formula; symmetry; method; spin moment of Ni [μB]; measured
rhombohedral nickel(II) carbonate; R-3c; PBE+U; 1.74; ordered moment = 1.9 μB (for Ni, at 4.5 K, by neutron diffraction, on a powder)